Simulation summary

compound & space group & case & theory & volume [Å³/atom] & experiment \\
\hline
LiMnPO$_{4}$ & Cmcm, no. 63 & - & r2SCAN+U & 10 & LiMnPO4 (Pnma): volume = 10.81 Å³/atom (diffraction) \\
LaCuN$_{3}$ (lanthanum copper nitride) & R$\bar{3}$m, no. 166 & - & r2SCAN & 12 & - \\
RuNi3Si2 & P4mm & - & r2SCAN & 12 & - \\
ordered Mg$_{0.2}$Zn$_{0.8}$Se & I$\bar{4}$m2, no. 119 & biaxially strained by -4.5% in the (001) plane & PBEsol & 22 & - \\
C$_{26}$H$_{32}$N$_{4}$NiO$_{4}$P$_{2}$S$_{4}$ & P$\bar{1}$, no. 2 & - & r2SCAN+rVV10 & 10 & - \\
SiC & C2/m, no. 12 & - & GFN1-xTB (tight binding) & 12 & SiC (27-layer polytype, R3m): volume = 10.34 Å³/atom (diffraction) \\
SrO$_{2}$ (strontium oxide) & Immm, no. 71 & - & HSE06 & 15 & SrO2 (I4/mmm): volume = 13.76 Å³/atom (diffraction) \\
Nb2AuC & P63/mmc & - & MACE-MPA-0 (machine-learned potential) & 15 & - \\
Ag2Au2Sn & Cm & - & MACE-MPA-0 (machine-learned potential) & 19 & - \\
BeInAl$_{2}$SiN$_{5}$ & P2$_{1}$, no. 4 & - & HSE06 & 10 & - \\
BiCuMo$_{2}$O$_{8}$ (bismuth copper molybdenum oxide) & P1, no. 1 & - & r2SCAN & 13 & - \\
YMg$_{2}$S$_{3}$ (yttrium magnesium sulfide) & P$\bar{3}$m1, no. 164 & - & r2SCAN & 19 & - \\
Pb$_{2}$AcBr$_{2}$F$_{5}$ & C2/m, no. 12 & - & r2SCAN & 19 & - \\
HfTeH$_{2}$ & R3m, no. 160 & - & PET-OMAD-S (machine-learned potential) & 13 & - \\
Y2Ir3Si & R-3m & - & r2SCAN & 17 & - \\
Cs$_{2}$KBi$_{2}$Cl$_{9}$ (cesium potassium bismuth chloride) & P321, no. 150 & - & r2SCAN+rVV10 & 33 & - \\
LiCa2SbO & P4/mmm & - & r2SCAN+rVV10 & 20 & - \\
anatase (TiO$_{2}$) & - & - & r2SCAN+U & 11 & volume = 12.01 Å³/atom (diffraction) \\
CsRb$_{2}$LuI$_{6}$ (cesium rubidium lutetium iodide) & R3, no. 146 & - & rev-vdW-DF2 & 51 & - \\
W & - & - & EAM (force field) & 15 & volume = 15.85 Å³/atom (298 K, diffraction) \\
ZrFeRhGa & F-43m & at 12 GPa & SCAN & 14 & - \\
La$_{5}$Y$_{3}$P$_{8}$ (lanthanum yttrium phosphide) & R$\bar{3}$m, no. 166 & - & r2SCAN+rVV10 & 26 & - \\
NaCaCdInBr$_{6}$ & R3, no. 146 & - & HSE06 & 33 & - \\
Ca$_{2}$Pt$_{7}$Si$_{12}$ (calcium platinum silicide) & P$\bar{3}$, no. 147 & - & r2SCAN & 16 & - \\
Ca$_{2}$Au$_{2}$PSb & P3m1, no. 156 & at 1 GPa & PBEsol & 22 & - \\
In$_{4}$SnO$_{8}$ (indium tin oxide) & C2/m, no. 12 & under uniaxial strain of -1.6% in the [001] direction & r2SCAN+rVV10 & 14 & - \\
CaCdBe$_{2}$F$_{8}$ (calcium cadmium beryllium fluoride) & I$\bar{4}$, no. 82 & - & r2SCAN & 11 & - \\
Ti$_{3}$Zn intermetallic & Pmmn, no. 59 & - & r2SCAN & 16 & - \\
K4Ge(P2S6)2 & C2/c & - & vdW-DF2 & 28 & volume = 25.91 Å³/atom (293 K, diffraction) \\
MgInAlTe$_{4}$ (magnesium indium aluminum telluride) & I$\bar{4}$, no. 82 & - & PET-OMat-S (machine-learned potential) & 35 & - \\
Sr$_{5}$Bi$_{2}$O$_{2}$ (strontium bismuth oxide) & P4/mmm, no. 123 & - & r2SCAN+rVV10 & 29 & - \\
Au$_{4}$In$_{4}$Te$_{3}$Se$_{5}$ & P1, no. 1 & - & HSE06 & 32 & - \\